Simulation summary

FeSSe in P2/m, 1:1 superlattice / PET-OMat-S (machine-learned potential) / isotropic average of the lattice thermal conductivity tensor at 300 K 20.49 W/(m K) / orientation-averaged phonon thermal conductivity at 300 K for isotopically pure material 22.51 W/(m K)
Be2STe in P-4m2 / DFT (PBEsol) / isotropic average of the lattice thermal conductivity tensor at 300 K 50.52 W/(m K) / κph(300 K) perpendicular to the c axis 57.40 W/(m K) / κph ∥ c at 300 K 36.75 W/(m K) / orientation-averaged phonon thermal conductivity at 300 K for isotopically pure material 61.87 W/(m K)
BGaP2 in P-4m2, 1.5 GPa / PET-OMat-S (machine-learned potential) / isotropic average of the lattice thermal conductivity tensor at 300 K 74.68 W/(m K) / κph(300 K) perpendicular to the c axis 81.84 W/(m K) / κph ∥ c at 300 K 60.37 W/(m K) / orientation-averaged phonon thermal conductivity at 300 K for isotopically pure material 81.79 W/(m K)
B3GaP4 in P-43m / PET-MAD-S 1.6 (machine-learned potential) / isotropic average of the lattice thermal conductivity tensor at 300 K 106.2 W/(m K) / orientation-averaged phonon thermal conductivity at 300 K for isotopically pure material 116.8 W/(m K)
AsGa, 1 GPa / PET-OMat-S+D3(BJ) (machine-learned potential) / isotropic average of the lattice thermal conductivity tensor at 300 K 35.65 W/(m K) / orientation-averaged phonon thermal conductivity at 300 K for isotopically pure material 36.41 W/(m K); vs expt.: AsGa (F-43m) at ambient pressure: thermal conductivity 46 W/(m K) (typical value)
cubic Li2S, 3 GPa / PET-OMAD-S (machine-learned potential) / isotropic average of the lattice thermal conductivity tensor at 300 K 18.48 W/(m K) / orientation-averaged phonon thermal conductivity at 300 K for isotopically pure material 19.41 W/(m K)
B6P in R-3m / PET-OMat-S (machine-learned potential) / isotropic average of the lattice thermal conductivity tensor at 300 K 177.0 W/(m K) / κph(300 K) perpendicular to the c axis 185.0 W/(m K) / κph ∥ c at 300 K 161.0 W/(m K) / orientation-averaged phonon thermal conductivity at 300 K for isotopically pure material 198.8 W/(m K); vs expt.: thermal conductivity 38 W/(m K) (boron carbide type, polycrystal, 300 K), thermal conductivity 0.38 W/(cm K) (rhombohedral)
rutile-type O2Si / PET-MAD-S 1.6+D3(BJ) (machine-learned potential) / isotropic average of the lattice thermal conductivity tensor at 300 K 78.88 W/(m K) / κph(300 K) perpendicular to the c axis 64.58 W/(m K) / κph ∥ c at 300 K 107.5 W/(m K) / orientation-averaged phonon thermal conductivity at 300 K for isotopically pure material 80.58 W/(m K); vs expt.: thermal conductivity 80 W/(m K) (single crystal, 295 K, time-domain thermoreflectance)
CaF2 in Fm-3m / PET-MAD-S 1.6+D3(BJ) (machine-learned potential) / isotropic average of the lattice thermal conductivity tensor at 300 K 9.544 W/(m K) / orientation-averaged phonon thermal conductivity at 300 K for isotopically pure material 9.591 W/(m K); vs expt.: thermal conductivity 9.7 W/(m K) (fluorite, 300 K)
InGa3P4 in P-4m2 / PET-OMat-S (machine-learned potential) / isotropic average of the lattice thermal conductivity tensor at 300 K 41.98 W/(m K) / κph(300 K) perpendicular to the c axis 46.58 W/(m K) / κph ∥ c at 300 K 32.80 W/(m K) / orientation-averaged phonon thermal conductivity at 300 K for isotopically pure material 43.67 W/(m K)
otavite (CCdO3) / DFT (PBEsol) (remark: doubtful) / isotropic average of the lattice thermal conductivity tensor at 300 K 4.323 W/(m K) / orientation-averaged phonon thermal conductivity at 300 K for isotopically pure material 4.362 W/(m K)
ScGaN2 in P-4m2 / PET-OMat-S (machine-learned potential) / isotropic average of the lattice thermal conductivity tensor at 300 K 48.74 W/(m K) / κph(300 K) perpendicular to the c axis 55.18 W/(m K) / κph ∥ c at 300 K 35.85 W/(m K) / orientation-averaged phonon thermal conductivity at 300 K for isotopically pure material 50.01 W/(m K)
BN in F-43m, at 4 GPa / DFT (PBEsol) / isotropic average of the lattice thermal conductivity tensor at 300 K 941.9 W/(m K) / orientation-averaged phonon thermal conductivity at 300 K for isotopically pure material 1971 W/(m K); vs expt.: BN (cubic, F-43m) at ambient pressure: thermal conductivity 740 W/(m K) (296 K)
cubic AsB in F-43m, +1.5% isotropic strain within the (001) plane / PET-OMat-S+D3(BJ) (machine-learned potential) / isotropic average of the lattice thermal conductivity tensor at 300 K 1034 W/(m K) / κph(300 K) perpendicular to the c axis 1046 W/(m K) / κph ∥ c at 300 K 1010 W/(m K) / orientation-averaged phonon thermal conductivity at 300 K for isotopically pure material 1164 W/(m K); vs expt.: unstrained AsB (F-43m): thermal conductivity 1500 W/(m K) (295 K, nanosecond TDTR); unstrained AsB (zincblende, F-43m): thermal conductivity 1180 W/(m K) (single crystal, 298 K, isotopically pure 11B, highest of many spots, time-domain thermoreflectance), thermal conductivity 11.4 W/(cm K)
trigonal Mg3Sb2, 1 GPa / PET-MAD-S 1.6 (machine-learned potential) / isotropic average of the lattice thermal conductivity tensor at 300 K 1.717 W/(m K) / κph(300 K) perpendicular to the c axis 1.623 W/(m K) / κph ∥ c at 300 K 1.905 W/(m K) / orientation-averaged phonon thermal conductivity at 300 K for isotopically pure material 1.732 W/(m K); vs expt.: Mg3Sb2 (P-3m1): thermal conductivity 1.4 W/(m K) (300 K, lattice part, p-type, approximate); Mg3Sb2 (P-3m1) at ambient pressure: thermal conductivity 1.55 W/(m K) (single crystal, in the basal plane, steady state below 300 K)